First-principles data

We ran r2SCAN on La8Ir3PtAu4 (R-3m) and found that its absorption of a small sphere in water (400 to 700 nm) is 20 μm²/μm³ and its absorption of a small sphere in water (700 to 1350 nm) is 4.7 μm²/μm³. When La₂Pd₃Au₄ (Cmcm) is calculated with r2SCAN, the volume is 19.9 Å³/atom. When C₁₃H₁₄Cl₂CoN₂ (Imm2) is calculated with r2SCAN+rVV10, the magnetic moment is 0.00 μB/atom. We ran r2SCAN on EuGeF₆ (Fm3̄m) and found that its bulk over shear modulus is 2.73, its longitudinal sound speed is 4.78 km/s, its transverse sound speed is 2.37 km/s, its mean sound speed is 2.66 km/s, its Debye temperature is 298 K and its minimum lattice thermal conductivity is 0.75 W/(m K). When NaGaTe₂ (I4/mcm) is calculated with DD-r2SCANH with spin-orbit coupling, the calculated band gap is 1.04 eV. When CsKAuSb (P2₁/m) is calculated with HLE16, the electron effective mass is 0.54 m_e. When NaSrBeF5 (C2/c) is calculated with r2SCAN, the r2SCAN gap without the coupling is 7.19 eV. We ran HSE06+D3 on HfSnS₃ (Pnma) and found that its calculated band gap is 1.41 eV. We ran r2SCAN with HSE06 band edges on the F self-interstitial (Fᵢ) in YInF₆ (Fm3̄m) and found that its emission width at 300 K (electron capture at charge 0) is 1.02 eV. We ran r2SCAN+rVV10 on Ba₂(C₂HO₄)₂(C₂O₄)·2H₂O (P2₁/c) and found that its shear modulus is 9.1 GPa, its Young's modulus is 25.0 GPa, its Poisson ratio is 0.37, its density is 2.90 g/cm³, its hydrostatic bulk modulus is 31.5 GPa and its universal anisotropy index is 11. When K₃I₂Br (P3̄m1) is calculated with r2SCAN, the calculated band gap is 4.47 eV. We ran r2SCAN+U on La2NiSnO6 (P21/c) (at 300 K) and found that its median free path (heat carriers) is 56 nm, its median speed (heat carriers) is 2.9 km/s and its median lifetime (heat carriers) is 17 ps. We ran r2SCAN on Sc4RuCu (P4/mmm) and found that its field gradient Vzz (Ru) is 7.51 ×10²¹ V/m², its field gradient's asymmetry (Ru) is 0.00, its quadrupole coupling size (Ru) is 83.5 MHz, its highest NQR line (Ru) is 25.1 MHz and its field gradient Vzz (Cu) is 0.00 ×10²¹ V/m². When K3InPu2S6 (C2/m) is calculated with r2SCAN+rVV10, the electron mass (along a) is 9.7 m_e and the electron mass (along b) is 18 m_e. When MgIr₂Ge (P4/mmm) is calculated with r2SCAN, the reflectance (450 nm) is 49 %, the reflectance (550 nm) is 47 %, the reflectance (633 nm) is 47 % and the reflectance (650 nm) is 47 %. When wurtz-stannite Cu₂HgSiSe₄ is calculated with r2SCAN, the highest mode slope is 6.8 cm-1/GPa, the highest mode Gruneisen parameter is 1.08, the least Gruneisen parameter of modes from 50 cm-1 is 0.0 and the bulk modulus is 65 GPa. We ran LDA on C26H10F2N4S2 (P-1) (at 4 GPa) and found that its calculated smallest direct gap is 0.455 eV. When Rb₃Ac₃NpS₈ (R3̄m) is calculated with r2SCAN+rVV10, the energy above hull is 44 meV/atom, the cohesive energy is 5.00 eV/atom, the density is 4.73 g/cm³ and the formation energy with spin-orbit coupling is -2.095 eV/atom. When Ba₄InO(010) (Cmcm) (terminated by a half-occupied layer of Ba, with Ba beneath) is calculated with r2SCAN+rVV10, the outer atoms move out from slab middle (Ba) is -0.43 Å. We ran r2SCAN on ScCo₃Ge₂ (P6/mmm) and found that its absorption of a small sphere in water (400 to 700 nm) is 17 μm²/μm³ and its absorption of a small sphere in water (700 to 1350 nm) is 4.4 μm²/μm³. When La₂FeGe₂ (C2/m) is calculated with r2SCAN, the electrons per atom (filled shells, La 5d) is 2.2, the band centre from the Fermi level (filled shells, La 5d) is -2.09 eV, the electrons per atom (filled shells, La 4f) is 0.2, the band centre from the Fermi level (filled shells, La 4f) is -1.55 eV, the electrons per atom (filled shells, Fe 3d) is 6.6 and the band centre from the Fermi level (filled shells, Fe 3d) is -2.96 eV. We ran r2SCAN on pyrite-type GeN₂ (Pa3̄) (+1.5% biaxial strain in the (001) plane) and found that its lowest optical phonon at the zone centre (negative if imaginary) is 217.1 cm⁻¹, its mean electronic relative permittivity is 6.921 and its long-wavelength refractive index (mean over directions) is 2.631. We ran r2SCAN with spin–orbit coupling on valence-band holes in Ba₃Lu₄O₉ (R3) (remark: The holes are so heavy that they may hop rather than move in bands, which the calculation assumes) and found that its highest power factor over relaxation time (300 K) is 9.4 ×10¹⁰ W/(m K² s), its highest power factor over relaxation time (600 K) is 11 ×10¹⁰ W/(m K² s) and its highest power factor over relaxation time (900 K) is 11 ×10¹⁰ W/(m K² s). We ran r2SCAN on SrCu₂BS₄ (I4̄2m) and found that its reflectance (450 nm) is 17 %, its reflectance (550 nm) is 12 %, its reflectance (633 nm) is 13 % and its reflectance (650 nm) is 12 %. In experiments on unstrained PdSe2 (Pbca), the volume is 21.20 Å³/atom (diffraction). We ran r2SCAN+rVV10 on PdSe2 (P21/c) (-3% biaxial strain in the (010) plane) and found that its volume is 20.9 Å³/atom. We ran HSE06 on EuMoO₄F (P2₁/c) and found that its calculated least direct gap is 3.64 eV. When the (001) surface of Cu2BeSiSe4 (I-42m) is calculated with r2SCAN, the surface energy is 0.51 J/m2. We ran GW (G₀W₀@r2SCAN) on Sr₂Pt(OH)₈ (P2₁/c) and found that its calculated band gap is 5.78 eV. We ran r2SCAN+rVV10 on Al₃Se₄ (R3̄m) and found that its calculated band gap is 0.00 eV. When C₁₆H₁₀ZnN₄O₂ (P1̄) is calculated with rVV10, the hole mass (harmonic mean over directions) is 2.590 m_e. We ran r2SCAN with spin–orbit coupling on tristrontium diarsenide (Sr₃As₂) (Pnma) (remark: The undoped crystal's own electrons and holes change the coefficient by 10 μV/K or more up to 10¹⁸ per cm³ at 900 K, and the second set's often at heavier doping and lower temperature too. Those values hang on the gap, and on giving electrons and holes the same relaxation time. r2SCAN usually makes a gap too narrow) and found that its undoped conductivity over relaxation time (a, 600 K) is 2.7e-05 ×10¹⁸ per Ω m s, its undoped conductivity over relaxation time (a, 900 K) is 0.0028 ×10¹⁸ per Ω m s, its undoped conductivity over relaxation time (b, 600 K) is 4e-05 ×10¹⁸ per Ω m s, its undoped conductivity over relaxation time (b, 900 K) is 0.0042 ×10¹⁸ per Ω m s and its undoped conductivity over relaxation time (c, 600 K) is 1.3e-05 ×10¹⁸ per Ω m s. When the crystalline Ta₃WC₄–a-HfO₂ interface, interfacial oxygen 4.5 nm⁻² is calculated with r2SCAN with HSE06 band edges (remark: a learned potential made the glass; doubtful), the hole barrier is 2.414 eV.